First-principles data

Tl2Sr(SeO4)2 (R-3m); HSE; calculated Eg (direct) 5.45 eV; calculated band gap in the presence of spin-orbit coupling 5.04 eV; calculated direct band gap with SOC 5.32 eV
lanthanum dititanate (No. 12); HSE; calculated Eg (direct) 5.82 eV; calculated band gap in the presence of spin-orbit coupling 5.76 eV [experiment: La2Ti2O7 (layered perovskite, P21): band gap 4.05 eV (powder, UV-Vis diffuse reflectance); La2Ti2O7 (monoclinic perovskite, P21): band gap 3.8 eV]
K3Os(SO2)(CN)4·H2O (No. 2); HSE; calculated Eg (direct) 3.45 eV; calculated band gap in the presence of spin-orbit coupling 3.35 eV; calculated direct band gap with SOC 3.35 eV
La2Mo2O7 (No. 58); HSE; calculated Eg (direct) 1.13 eV
WO2(TeO3) (Cc); HSE; calculated Eg (direct) 3.70 eV; calculated band gap in the presence of spin-orbit coupling 3.57 eV; calculated direct band gap with SOC 3.66 eV
LiP2 (No. 14); r²SCAN; calculated Eg (direct) 1.73 eV
KGeH3 (P21/m); HSE; calculated Eg (direct) 3.25 eV; calculated band gap in the presence of spin-orbit coupling 3.11 eV
V3SeI7 (No. 1); HSE; calculated Eg (direct) 1.45 eV